PET-MAD-S 1.6 (machine-learned potential) gives CrB-type calcium monosilicide (external pressure of 6 GPa) a cell volume per atom of 21.6 Å3/atom. Measurements on CaSi (Cmcm) at ambient pressure find a volume of 24.22 Å³/atom (diffraction).
PET-MAD-S 1.6 (machine-learned potential) gives intermetallic InW3 [Fm-3m, no. 225] a shear modulus (VRH average) of 50.89 GPa, a VRH-averaged elastic modulus E of 142.8 GPa, a maximum zone-centre phonon frequency ω_max of the modelled cell of 195.7 cm^-1 and a Poisson's ratio (Voigt–Reuss–Hill average) of 0.403.
r²SCAN predicts that lithium metagermanate [Cc, no. 9] has a calculated density of 3.54 g/cc and a crystal binding energy relative to isolated atoms of 4.69 eV/atom. Experiment gives Li2GeO3 (Cmc21) a density of 3.53 g/cm³ (294 K).
r²SCAN predicts that Zn2GaTaN4 [I-4] has a calculated density of 7.43 g/cc, a formation energy with respect to competing phases of 9 meV per atom and a crystal binding energy relative to isolated atoms of 4.78 eV/atom.
GGA-PBEsol predicts that rocksalt strontium monotelluride [Fm-3m, no. 225] ((001) in-plane biaxial strain of +1.6%, no out-of-plane cell relaxation) has a hole eff. mass (directional harmonic avg.) of 0.332 m_0, a strain energy Es of 5.078 meV per atom and a mean in-plane stress (negative in compression) of 1.391 GPa.
r²SCAN+rVV10 predicts that RbAgBi2Se4 (rubidium silver bismuth selenide) [R3m, no. 160] has a calculated density of 6.53 g/cc, a formation energy with respect to competing phases of 36 meV per atom and a crystal binding energy relative to isolated atoms of 3.08 eV/atom.
GGA-PBE predicts that SmLaAsTe [P21/m, no. 11] has a calculated density of 6.76 g/cc, a formation energy with respect to competing phases of -29 meV per atom and a D(EF) of 0.44 per eV per atom.
r²SCAN+D4 gives NO2H3F4 [R3, no. 146] a cell volume per atom of 12.5 Å3/atom.
rev-vdW-DF2 gives matlockite-type BaIF [P4/nmm] a cell volume per atom of 28.5 Å3/atom. Measurements on BaIF (P4/nmm) find a volume of 28.74 Å³/atom (diffraction).
r²SCAN+rVV10 predicts that PbS [Cmcm] has a conduction-band effective mass of 0.25 m_0. In experiments on PbS (halite, Fm-3m), the electron mass is 0.16 m_e.
GGA-PBEsol gives Ge2Si [I41/amd, no. 141] (+2% equibiaxial strain in (001)) a cell volume per atom of 22.4 Å3/atom.
r²SCAN+rVV10 predicts that In3BrCl2 [Cmcm, no. 63] has a cell volume per atom of 29.1 Å3/atom.